Simulation summary

Within vdW-DF, frankdicksonite (BaF$_{2}$) (under uniaxial strain of +1.2% in the [001] direction) is found to have a volume per atom of 20.5 Å³ per atom. As measured, unstrained BaF2 (Fm-3m) has a volume of 19.86 Å³/atom (diffraction).

Re3Tc (space group Pm-3m) was studied in r2SCAN, where its volume per atom equals 14.6 Å³ per atom.

ThSbTe (space group #129) was studied in r2SCAN+rVV10, where its volume per atom equals 29.8 Å³ per atom.

LaRuSn (space group P4/nmm) was studied in r2SCAN, where its volume per atom equals 25.3 Å³ per atom.